[r2SCAN] AsRh (Pnma, no. 62): ZPE-induced relative change in equilibrium volume = 0.39 % of volume, mean atomic volume Vat (T = 300 K) = 15.78 Å^3/atom, density ρ at T = 300 K = 9.35 g/cc, static-lattice bulk modulus = 171 GPa, inverse compressibility at 0 K = 168 GPa, inverse compressibility at 300 K = 162 GPa; vs experiment: volume = 15.09 Å³/atom (diffraction), density = 9.72 g/cm³ (cherepanovite)
[r2SCAN] B2 YIr (Pm-3m): ZPE-induced relative change in equilibrium volume = 0.23 % of volume, mean atomic volume Vat (T = 300 K) = 20.10 Å^3/atom, density ρ at T = 300 K = 11.61 g/cc, static-lattice bulk modulus = 138 GPa, inverse compressibility at 0 K = 137 GPa, inverse compressibility at 300 K = 134 GPa; vs experiment: volume = 19.65 Å³/atom (diffraction)